When Al5 Mo1 Ti2 in No. 139 is calculated with SCAN+rVV10 (remark: doubtful: it includes the strain energy of another functional's geometry), the formation enthalpy is -0.3 eV/atom.

We ran DFT-r2SCAN on a randomly mixed alloy of VSbO5 in No. 15 and found that its formation enthalpy is -1.9 eV/atom.

When K3Sc3Se2STe3 in Cm is calculated with optB88-vdW, the formation enthalpy is -1.6 eV/atom.

We ran DFT (LDA) on chromium germanium carbide MAX phase and found that its formation enthalpy is -0.2 eV/atom.

When Co2 La2 Li1 Mg1 Si4 in No. 21 is calculated with r2SCAN+rVV10 (remark: doubtful: it includes the strain energy of another functional's geometry), the formation enthalpy is -0.5 eV/atom.

When C1 Ge1 O6 Sn1 in No. 149 is calculated with LAK, the formation enthalpy is -1.0 eV/atom.

We ran DFT-r2SCAN on AgSbS2 (silver antimony disulfide) in No. 62 and found that its formation enthalpy is -0.2 eV/atom. Experiment gives AgSbS2 (phase not stated) a formation enthalpy of -103 kJ/mol (298 K, EMF).

When Cu6 Fe2 S12 Sn3 Zn1 in No. 82 is calculated with DFT-r2SCAN, the formation enthalpy is -0.5 eV/atom.

When PdCoNi2Ge2 in P-6m2 is calculated with rVV10, the formation enthalpy is -0.1 eV/atom.

We ran SevenNet-l3i5 (machine-learned potential) on CrPb3SeTe3 in R3m and found that its formation enthalpy is -0.3 eV/atom.

We ran DFT-r2SCAN on Bi4 Cu3 O12 Sr1 in No. 204 and found that its formation enthalpy is -1.2 eV/atom.

We ran DFT-r2SCAN on Li3PO4 (lithium orthophosphate) in No. 164 (remark: doubtful: it includes the strain energy of another functional's geometry) and found that its formation enthalpy is -2.6 eV/atom. In the lab, Li3PO4 (Pmn21) shows a formation enthalpy of -2096 kJ/mol (powder, 298.15 K, evaluated thermochemical data).

When D019 Ti3Sn in P63/mmc is calculated with DFT-PBEsol, the formation enthalpy is -0.4 eV/atom.

We ran DFT-PBEsol on orthopyroxene manganese metagermanate and found that its formation enthalpy is -1.5 eV/atom.

When Cr2(SO4)3 in R-3 is calculated with MS2, the formation enthalpy is -1.6 eV/atom. In experiments on Cr2(SO4)3 (R-3), the formation enthalpy is -2931 kJ/mol, or -1.7871 eV/atom (298 K).

When Ag2 Cs1 F8 Hf1 in No. 12 is calculated with DFT-r2SCAN, the formation enthalpy is -2.7 eV/atom.

When Cu2 O5 Pt1 Ru1 in No. 10 is calculated with DFT-r2SCAN, the formation enthalpy is -0.8 eV/atom.

We ran DFT-r2SCAN on HfZrO4 (hafnium zirconate) in No. 115 and found that its formation enthalpy is -3.7 eV/atom.

We ran MS2 on rocksalt lead monoselenide and found that its formation enthalpy is -0.5 eV/atom. Measurements on PbSe (Fm-3m) find a formation enthalpy of -24.6 kcal/mol (298 K).

We ran rVV10 on C10H10F4N2Zn in No. 14 and found that its formation enthalpy is -0.6 eV/atom.

When O6 Sc2 U1 in No. 162 is calculated with DFT-r2SCAN, the formation enthalpy is -3.6 eV/atom.

We ran DFT-r2SCAN on Ti6 W1 Zn5 in No. 65 and found that its formation enthalpy is -0.2 eV/atom.

When Cs2 Cu5 Se4 in No. 63 is calculated with DFT-r2SCAN, the formation enthalpy is -0.6 eV/atom.

When NiSbS (nickel antimonide sulfide) in No. 198 is calculated with DFT-r2SCAN, the formation enthalpy is -0.3 eV/atom.

When ThOSe (thorium oxide selenide) in No. 129 is calculated with r2SCAN+rVV10, corrected for spin-orbit coupling, the formation enthalpy is -3.3 eV/atom.

When Bi1 Zr3 in No. 82 is calculated with DFT-r2SCAN, the formation enthalpy is -0.3 eV/atom.

We ran DFT-r2SCAN on SrPd3In2 in P63/mmc and found that its formation enthalpy is -0.7 eV/atom.

We ran r2SCAN+U on LiNiO2 in P21/c and found that its formation enthalpy is -1.5 eV/atom. Measurements on LiNiO2 (R-3m) find a formation enthalpy of -593.2 kJ/mol (powder, 298 K, high-temperature oxide melt drop solution calorimetry).

When Ta5V3 in P4/mmm is calculated with PET-OMAD-S (machine-learned potential), the formation enthalpy is 0.0 eV/atom.

When Mg3 Pd4 Zr1 in No. 123 is calculated with BLYP (remark: doubtful: it includes the strain energy of another functional's geometry), the formation enthalpy is -0.8 eV/atom.

We ran r2SCAN+rVV10 on Cu3Sn in I4/mmm and found that its formation enthalpy is 0.0 eV/atom. Experimentally, Cu3Sn (phase not stated) has a formation enthalpy of -8 kcal/mol (298 K).

When MgSb2H4F16 in P-1 is calculated with r2SCAN+rVV10, the formation enthalpy is -2.4 eV/atom.